Simulation summary

At the r2SCAN level, ZrOSe (P2₁3, cubic) shows a modulus of rigidity of 55 GPa and a Young modulus of 145 GPa.

At the HSE06 level, Na2HfI6 (R-3) shows a calculated band gap of 3.09 eV.

At the HSE06 level, the (100) surface of BaMoO4 (P21/m) (13.8 Å film) shows a CBM depth below vacuum of 1.40 eV.

At the PET-OMat-S (machine-learned potential) level, Mn2GeSe4 (I-42m) (remark: doubtful: it relaxed to a cell whose proportions differ from the given one's by over 8%) shows an atomic volume of 27.4 Å³ per atom. As measured, Mn2GeSe4 (Pnma) has a volume of 23.35 Å³/atom (diffraction).

At the HSE06 level, Cr₄SnS₈ (F-43m, cubic) shows a calculated band gap of 0.90 eV.

According to r2SCAN+rVV10, the (221) surface of Cs3SbS3 (P213) has a surface energy per unit area of 0.31 J/m².

At the r2SCAN+rVV10 level, C9H9N3O6RbS2V (P-1) shows an average net Bader charge per S atom of -0.04 e.

At the r2SCAN+U level, Cs2RbCo2F7 (Imm2) shows a Co–F nearest-neighbor distance of 2.02 Å, a Rb–F nearest-neighbor distance of 2.91 Å and a Cs–F nearest-neighbor distance of 2.96 Å.